When Ta₂Mo (space group I4/mmm) is calculated with r2SCAN+rVV10, the magnetic moment is 0.0 μB per atom. We ran r2SCAN+U on La2NiMnO6 (space group P21/c) and found that its magnetic moment is 0.5 μB per atom. In the lab, it shows a saturation moment per atom of 0.439 μB (polycrystal, 5 K, magnetization up to 5 T). We ran r2SCAN+U on nickel(II) niobate (space group P321) and found that its magnetic moment is 0.0 μB per atom. We ran r2SCAN on SrY₂B₁₅H₂ (space group I4/mmm) and found that its magnetic moment is 0.0 μB per atom. We ran HSE06+D3 on V₂GeC (space group P6₃/mmc) and found that its magnetic moment is 0.0 μB per atom. When V4O9 (space group Cmmm) is calculated with r2SCAN+U, the magnetic moment is 0.2 μB per atom. We ran r2SCAN on Sc₄CoCu₂ (space group Cmmm) and found that its magnetic moment is 0.0 μB per atom. We ran r2SCAN on KMnTe2 (space group I-4m2) and found that its magnetic moment is 1.0 μB per atom. We ran r2SCAN+rVV10 on PdCu₂Sb₂ (space group Pmn2₁) and found that its magnetic moment is 0.0 μB per atom. When CaCoF6 (space group R-3m) is calculated with PBEsol+SOC, the magnetic moment is 0.1 μB per atom. When CsFe2Cl6 (space group C2) is calculated with r2SCAN+U+rVV10, the magnetic moment is 0.0 μB per atom. We ran r2SCAN+U+rVV10 on NiMo₂O₇ (space group Pc) and found that its magnetic moment is 0.0 μB per atom. When Na₂Ba₇Si₂S₇ (space group P2₁/m) is calculated with r2SCAN, the magnetic moment is 0.0 μB per atom. We ran r2SCAN+rVV10 on MgCdTe₂ (space group P-4m2) and found that its magnetic moment is 0.0 μB per atom. We ran r2SCAN+U on CuCoO₃ (space group R-3) and found that its magnetic moment is 0.0 μB per atom. When Hf₂FeIn (space group P4/mmm) is calculated with r2SCAN, the magnetic moment is 0.2 μB per atom. We ran r2SCAN+rVV10 on Sr₆Sn₂NF (space group Fm-3m) and found that its magnetic moment is 0.0 μB per atom. We ran r2SCAN+rVV10 on the (100) surface of lead ferrotantalate (space group I4/m) (11.2 Å thin film) (remark: not the ground state) and found that its magnetic moment is 0.5 μB per atom. When LiV₂Se₄ (space group C2/m) is calculated with r2SCAN, the magnetic moment is 0.4 μB per atom. We ran r2SCAN+U on SnMoF₅ (space group C2/c) and found that its magnetic moment is 0.0 μB per atom. We ran r2SCAN+U on Rb2CeInBr6 (space group P21/c) and found that its magnetic moment is 0.1 μB per atom. When Hf₂SiN₄ (space group Fddd) is calculated with r2SCAN, the magnetic moment is 0.0 μB per atom. When Pb₂Mo(PO₄)(P₂O₇) (space group P2₁/c) is calculated with r2SCAN+U, the magnetic moment is 0.0 μB per atom. We ran r2SCAN+U on Cs₂RbPu₃F₁₂ (space group R-3m) and found that its magnetic moment is 0.8 μB per atom.